* Ti5Mn4Cu (P4/mmm): r2SCAN formation energy per atom -0.12 eV per atom
* PdSi on Si(001), with segregated Sb: r2SCAN with HSE06 band edges (remark: this method failed its lab check) n-type barrier height 0.51 eV, p-type barrier height 0.61 eV
* LaCuSe2 (P2_1/c, no. 14), As_Se defect, at (0.41, 0.11, 0.72), Wyckoff 4e, for the growth condition that minimizes the defect's E_f: r2SCAN with HSE06 band edges (remark: further charges may be stable) defect formation energy of the -1 charge state for EF at the valence band edge 1.61 eV
* CaYMgZn (P4mm, no. 99): r2SCAN intensity reflection coefficient at 450 nm 50 %, intensity reflection coefficient at 550 nm 51 %, intensity reflection coefficient at 633 nm 54 %, intensity reflection coefficient at 650 nm 55 %
* Hf2ZrTaS8 (Cm, no. 8), Se_S defect (site 6 of 8), substitution level 1/16: r2SCAN+rVV10 electronic DOS in a window of about ±0.4 eV centered on the Fermi energy 0.275 states/eV per atom
* TiIr3(111)/CdAs2(100) interface: r2SCAN+rVV10 (remark: this method failed a lab check: work of separation) work of separation W_sep 2.05 J/m^2
* NiB(010) contact to B6P(10-11): r2SCAN+rVV10 with HSE06 band edges (remark: this method failed a lab check: a barrier's change between two metals on one substrate) n-type barrier height 1.82 eV, p-type barrier height 1.38 eV
* ScRuAl (Pnma, no. 62): r2SCAN Re(ε) at 633 nm 2.3, ε2 at 633 nm 22
* CuCdNp2O8 (Cmmm): r2SCAN mh* (∥ b) 18 m0
* WMo3Se4S4 (P-6m2, no. 187): r2SCAN+rVV10 energy above the convex hull 29 meV per atom, E_coh per atom 4.95 eV per atom, density ρ 6.56 g/cm^3, ΔEf with SOC -0.819 eV per atom
* ZnGa2Se4 (P-42m): PBEsol calculated smallest direct gap 1.195 eV; vs expt.: ZnGa2Se4 (defective stannite, I-42m): band gap = 2.44 eV (single crystal, 0 K, temperature-dependent optical absorption)
* vanadyl arsenate (Pnma, no. 62), p-type carriers: r2SCAN + SOC Seebeck coefficient α for a doping density of 1e+18/cm³ at 900 K 816 μV/K, Seebeck coefficient α for a doping density of 1e+19/cm³ at 900 K 617 μV/K, Seebeck coefficient α for a doping density of 1e+20/cm³ at 900 K 419 μV/K, Seebeck coefficient α for a doping density of 1e+21/cm³ at 900 K 220 μV/K
* ScHfTi (P-6m2, no. 187): r2SCAN Sc 3d projected DOS at the Fermi level (states/eV per Sc atom) 0.52, Hf 5d projected DOS at the Fermi level (states/eV per Hf atom) 0.65, Ti 3d projected DOS at the Fermi level (states/eV per Ti atom) 0.92
* (0 0 1)-oriented BaYF5 surface (C2/c, no. 15), F-terminated, with F and BaYF beneath, from the bulk band edges: HSE06 surface ionization potential 9.87 eV
* La2NiPt3Al4 (P-4m2, no. 115): r2SCAN Re(ε) at 633 nm -4.9, ε2 at 633 nm 15
* perovskite calcium titanate (Pnma, no. 62), F_O defect, 4c site (0.48, 0.25, 0.58), most favorable growth conditions for this defect: r2SCAN with HSE06 band edges (remark: further charges may be stable; By its imaginary polar vibration the perfect crystal would distort at 0 K, and these numbers are for the undistorted form) defect formation energy of the +1 charge state for EF at the valence band edge -3.55 eV, defect formation energy of the 0 charge state for EF at the valence band edge 0.38 eV
* Be2SiTe4 (I-42m, no. 121): r2SCAN+rVV10 bulk modulus K 19 GPa
* SrIr5Ge3 (Pnma, no. 62): r2SCAN net magnetization 0.00 Bohr magnetons per atom
* RuAgBi2O6 (R3, no. 146): PBEsol (remark: without LO-TO splitting) highest Γ-point phonon frequency 576 cm-1
* Pt2Zn13 (P-1, no. 2): r2SCAN Fermi-level DOS including spin-orbit effects 0.21 per eV per atom, E_coh (SOC) 2.17 eV per atom
* VFe4Ga3 (Fmmm, no. 69): r2SCAN + SOC orbital moment μL of Fe for spins parallel to the c axis 0.049 Bohr magnetons
* Cs2AgGdBr6 (Fm-3m, no. 225): r2SCAN+rVV10 cell volume per atom 35.2 Å^3/atom
* Ag2MgGeTe4 (Pc): HSE06 calculated minimum direct band gap 1.29 eV, density ρ 5.32 g/cm^3, E_hull (compound itself excluded from the hull) -5 meV per atom
* hexagonal yttrium oxide (P-3m1, no. 164): r2SCAN linear strain along a (%) per 1% increase in volume 0.23, Δc/c (%) per 1% ΔV/V 0.55